CaMgNiF6 [P-31c] by r2SCAN+U => average vibrational frequency of the calcium atoms 227 cm-1, average vibrational frequency of the magnesium atoms 354 cm-1, average vibrational frequency of the nickel atoms 239 cm-1, average vibrational frequency of the fluorine atoms 296 cm-1
NiBaN<sub>3</sub> [No. 12] by r2SCAN => average vibrational frequency of the barium atoms 95 cm-1, average vibrational frequency of the nickel atoms 246 cm-1, average vibrational frequency of the nitrogen atoms 537 cm-1
Pd<sub>4</sub>TiZr<sub>2</sub>Sb<sub>4</sub> [No. 121] by r2SCAN => average vibrational frequency of the zirconium atoms 174 cm-1, average vibrational frequency of the titanium atoms 214 cm-1, average vibrational frequency of the palladium atoms 145 cm-1, average vibrational frequency of the antimony atoms 135 cm-1
TaSe2 [P-6m2] by r2SCAN+rVV10 => phonon band center 163 cm-1, Debye temperature from the first moment of the phonon density of states 313 K, widest gap in the phonon density of states 9 cm-1, phonon zero-point energy E<sub>ZP</sub> 30.3 meV/atom, specific heat capacity at constant volume c<sub>V</sub> (T = 298 K) 0.208 J g⁻¹ K⁻¹ [measured: TaSe2 (1T, commensurate CDW (star-of-David), triclinic AC stacking, P-1): Debye temperature = 206 K (single crystal, calorimetric, specific heat)]
RuTaP [No. 62] by r2SCAN => average vibrational frequency of the tantalum atoms 126 cm-1, average vibrational frequency of the ruthenium atoms 196 cm-1, average vibrational frequency of the phosphorus atoms 354 cm-1
GdTlTe<sub>2</sub> [No. 166] by r2SCAN+rVV10 => average vibrational frequency of the thallium atoms 43 cm-1, average vibrational frequency of the gadolinium atoms 94 cm-1, average vibrational frequency of the tellurium atoms 93 cm-1
Co<sub>2</sub>BiBP<sub>2</sub>O<sub>10</sub> [No. 11] by r2SCAN+U => average vibrational frequency of the bismuth atoms 106 cm-1, average vibrational frequency of the cobalt atoms 200 cm-1, average vibrational frequency of the boron atoms 813 cm-1, average vibrational frequency of the phosphorus atoms 647 cm-1, average vibrational frequency of the oxygen atoms 525 cm-1
Ba2Ge [Pnma] by r2SCAN => phonon band center 80 cm-1, Debye temperature from the first moment of the phonon density of states 153 K, widest gap in the phonon density of states 0 cm-1, phonon zero-point energy E<sub>ZP</sub> 14.8 meV/atom, specific heat capacity at constant volume c<sub>V</sub> (T = 298 K) 0.212 J g⁻¹ K⁻¹
double perovskite Cs2NaFeCl6 [Fm-3m] by r2SCAN+U+rVV10 => average vibrational frequency of the cesium atoms 58 cm-1, average vibrational frequency of the sodium atoms 164 cm-1, average vibrational frequency of the iron atoms 189 cm-1, average vibrational frequency of the chlorine atoms 152 cm-1
LaSiBO<sub>5</sub> [No. 144] by r2SCAN => average vibrational frequency of the lanthanum atoms 132 cm-1, average vibrational frequency of the silicon atoms 594 cm-1, average vibrational frequency of the boron atoms 838 cm-1, average vibrational frequency of the oxygen atoms 518 cm-1
Ca3MnN3 [Cmcm] by r2SCAN => average vibrational frequency of the calcium atoms 214 cm-1, average vibrational frequency of the manganese atoms 305 cm-1, average vibrational frequency of the nitrogen atoms 437 cm-1
SrCdAsH [P63mc] by r2SCAN => average vibrational frequency of the strontium atoms 107 cm-1, average vibrational frequency of the cadmium atoms 102 cm-1, average vibrational frequency of the arsenic atoms 151 cm-1, average vibrational frequency of the hydrogen atoms 836 cm-1
ZnAlF<sub>5</sub>·2H<sub>2</sub>O [No. 74] by r2SCAN => average vibrational frequency of the zinc atoms 179 cm-1, average vibrational frequency of the aluminum atoms 456 cm-1, average vibrational frequency of the oxygen atoms 402 cm-1, average vibrational frequency of the hydrogen atoms 1673 cm-1, average vibrational frequency of the fluorine atoms 322 cm-1
NaErSe2 [R-3m] by r2SCAN => average vibrational frequency of the sodium atoms 144 cm-1, average vibrational frequency of the erbium atoms 102 cm-1, average vibrational frequency of the selenium atoms 137 cm-1
CsH<sub>2</sub>AsO<sub>4</sub> [No. 43] by r2SCAN => average vibrational frequency of the cesium atoms 59 cm-1, average vibrational frequency of the hydrogen atoms 1548 cm-1, average vibrational frequency of the arsenic atoms 306 cm-1, average vibrational frequency of the oxygen atoms 436 cm-1
Sc2CF2 [R-3m] by r2SCAN+rVV10 => average vibrational frequency of the scandium atoms 272 cm-1, average vibrational frequency of the carbon atoms 554 cm-1, average vibrational frequency of the fluorine atoms 278 cm-1
SnBi<sub>4</sub>Se<sub>7</sub> [No. 164] by r2SCAN+rVV10 => average vibrational frequency of the bismuth atoms 73 cm-1, average vibrational frequency of the tin atoms 80 cm-1, average vibrational frequency of the selenium atoms 119 cm-1
InGeTe3 [R-3] by r2SCAN+rVV10 => average vibrational frequency of the indium atoms 93 cm-1, average vibrational frequency of the germanium atoms 189 cm-1, average vibrational frequency of the tellurium atoms 98 cm-1
Sc<sub>2</sub>Se<sub>3</sub> [No. 12] by r2SCAN => average vibrational frequency of the scandium atoms 197 cm-1, average vibrational frequency of the selenium atoms 142 cm-1
TiHoSi [No. 129] by r2SCAN => average vibrational frequency of the holmium atoms 102 cm-1, average vibrational frequency of the titanium atoms 211 cm-1, average vibrational frequency of the silicon atoms 269 cm-1
RhCu<sub>2</sub>F<sub>6</sub> [No. 58] by r2SCAN => phonon band center 257 cm-1, Debye temperature from the first moment of the phonon density of states 494 K, widest gap in the phonon density of states 55 cm-1, phonon zero-point energy E<sub>ZP</sub> 47.9 meV/atom, specific heat capacity at constant volume c<sub>V</sub> (T = 298 K) 0.561 J g⁻¹ K⁻¹
MnCaTeO<sub>6</sub> [No. 149] by r2SCAN+U => average vibrational frequency of the calcium atoms 201 cm-1, average vibrational frequency of the manganese atoms 353 cm-1, average vibrational frequency of the tellurium atoms 253 cm-1, average vibrational frequency of the oxygen atoms 476 cm-1
MoWTeSe<sub>3</sub> [No. 187] by r2SCAN+rVV10 => average vibrational frequency of the tungsten atoms 161 cm-1, average vibrational frequency of the molybdenum atoms 222 cm-1, average vibrational frequency of the tellurium atoms 145 cm-1, average vibrational frequency of the selenium atoms 193 cm-1
Ni<sub>3</sub>Rb<sub>2</sub>S<sub>4</sub> [No. 69] by r2SCAN => average vibrational frequency of the rubidium atoms 72 cm-1, average vibrational frequency of the nickel atoms 207 cm-1, average vibrational frequency of the sulfur atoms 261 cm-1
BaPdWO6 [P312] by r2SCAN => average vibrational frequency of the barium atoms 89 cm-1, average vibrational frequency of the palladium atoms 254 cm-1, average vibrational frequency of the tungsten atoms 171 cm-1, average vibrational frequency of the oxygen atoms 444 cm-1
double perovskite TiNiLa<sub>2</sub>O<sub>6</sub> by r2SCAN+U => average vibrational frequency of the lanthanum atoms 127 cm-1, average vibrational frequency of the nickel atoms 228 cm-1, average vibrational frequency of the titanium atoms 323 cm-1, average vibrational frequency of the oxygen atoms 394 cm-1
InAsS<sub>3</sub> [No. 62] by r2SCAN+rVV10 => average vibrational frequency of the indium atoms 121 cm-1, average vibrational frequency of the arsenic atoms 143 cm-1, average vibrational frequency of the sulfur atoms 232 cm-1
PtGd<sub>2</sub>BaO<sub>5</sub> [No. 127] by r2SCAN => average vibrational frequency of the barium atoms 96 cm-1, average vibrational frequency of the gadolinium atoms 136 cm-1, average vibrational frequency of the platinum atoms 158 cm-1, average vibrational frequency of the oxygen atoms 380 cm-1
Al<sub>2</sub>Cu<sub>2</sub>Se<sub>3</sub>S [No. 5] by r2SCAN => average vibrational frequency of the copper atoms 115 cm-1, average vibrational frequency of the aluminum atoms 314 cm-1, average vibrational frequency of the selenium atoms 163 cm-1, average vibrational frequency of the sulfur atoms 277 cm-1
NiBiIO<sub>6</sub> [No. 163] by r2SCAN => average vibrational frequency of the bismuth atoms 91 cm-1, average vibrational frequency of the nickel atoms 235 cm-1, average vibrational frequency of the iodine atoms 270 cm-1, average vibrational frequency of the oxygen atoms 428 cm-1
ZrCr<sub>2</sub>S<sub>4</sub> [No. 12] by r2SCAN => average vibrational frequency of the chromium atoms 204 cm-1, average vibrational frequency of the zirconium atoms 152 cm-1, average vibrational frequency of the sulfur atoms 248 cm-1
SrBaTe<sub>2</sub> [No. 166] by r2SCAN+rVV10 => average vibrational frequency of the barium atoms 84 cm-1, average vibrational frequency of the strontium atoms 103 cm-1, average vibrational frequency of the tellurium atoms 86 cm-1